Computed values

Formula, Symmetry, Case, Functional, Remark, Result, measured
hexagonal FeGe, P6/mmm, -, DFT-r2SCAN, -, "ωp 2.79 eV; rms band velocity at the Fermi level 2.44 ×10⁵ m/s; electrical resistivity times electron MFP 19.3 ×10⁻¹⁶ Ω m²; ωp,min 2.11 eV; max. plasma freq. 3.07 eV; figure of merit ρλ along the optimal transport axis 16.2 ×10⁻¹⁶ Ω m²", -
Ca5PdPt2, "I4/mcm, No. 140", -, DFT-r2SCAN, -, ⟨V_Bader⟩(Ca) 16.1 Å^3; ⟨V_Bader⟩(Pd) 50.9 Å^3; ⟨V_Bader⟩(Pt) 37.0 Å^3, -
C4H3Cl4O4Rb, "P-1, No. 2", -, r²SCAN+rVV10 and r²SCAN, -, dimensionless Fröhlich coupling strength for electrons 6.24; αh 6.73; mean longitudinal optical phonon energy 46 meV, -
V8GaC4, "C2/m, No. 12", neutral carbon vacancy, DFT-r2SCAN, -, change in net magnetic moment per vacancy 0.00 μ_B, -
Zr2NiGe, "P2_1/m, No. 11", -, PBEsol+DMFT, -, max. long-lived d moment (PM state) 0.073 μ_B; maximum instantaneous local moment of a d shell 1.062 μ_B; mass enhancement factor 1.069, -
CaPtAl, -, "(100)-oriented slab, about 7 Å thick", DFT (LDA), -, electron work function 4.4 eV, -
LaIn2SnTe4, "P2/m, No. 10", -, r²SCAN+rVV10, -, "ωp 2.33 eV; rms band velocity at the Fermi level 3.52 ×10⁵ m/s; electrical resistivity times electron MFP 36.8 ×10⁻¹⁶ Ω m²; ωp,min 1.74 eV; max. plasma freq. 2.59 eV; figure of merit ρλ along the optimal transport axis 32.5 ×10⁻¹⁶ Ω m²", -
MgPtPd2, P4/mmm, -, DFT-HSE06, -, lowest optical phonon frequency at Γ (imaginary shown as negative) 120.7 cm⁻¹, -
L12 TmPt3, -, -, DFT-r2SCAN, -, average Tm Bader charge 1.74 e; average Pt Bader charge -0.58 e, -
Rb3AuI2, "Immm, No. 71", -, PET-MAD-S 1.6 (machine-learned potential), -, GH 5.72 GPa; E_Hill 14.50 GPa; Poisson's ratio (Hill) 0.269; isotropic aggregate VP 2.098 km/s; aggregate shear-wave velocity VS 1.179 km/s; elastic-constant Debye temperature TD 107.8 K, -
NiPbO3, R-3, -, DFT-PBEsol, -, lowest optical phonon frequency at Γ (imaginary shown as negative) 85.22 cm⁻¹, -
Hf3NbAl2 (10-10) surface, "P-3m1, No. 164", 8.3 Å film, SCAN+rVV10, doubtful: it includes the strain energy of another functional's geometry, surface energy γ 2.4 J m-2, -
BiMgAtO6, "P312, No. 149", -, DFT-HSE06, -, calculated Eg 1.1 eV, -
C16H22N2O5, "P1, No. 1", -, r²SCAN+rVV10, -, volume per atom 8 Å^3/atom, "volume 9.39 Å³/atom (293 K, diffraction)"
MgVO(PO4), "P-1, No. 2", -, r²SCAN+U, -, "rate of change of the band gap with pressure -0.8 meV/GPa; calculated hydrostatic deformation potential of the gap (dE_g/dlnV) 0.09 eV; calculated derivative of the smallest direct gap with respect to ln V -0.58 eV; normalized volume derivative of the magnetic moment, (V/M)(dM/dV) 0.15; B 116 GPa", -
Hg2GeO4, Fddd, interstitial O, r²SCAN+rVV10 with HSE06 band edges, further charges may be stable, "ZPL (e⁻ capture at q = +1) 1.45 eV; relaxation energy E_rel (electron capture, initial charge +1) 1.13 eV; mean phonon energy Eph for capture of an electron by the +1 charge state 61 meV; classical ΔEb for nonradiative electron capture at charge +1 0.02 eV", -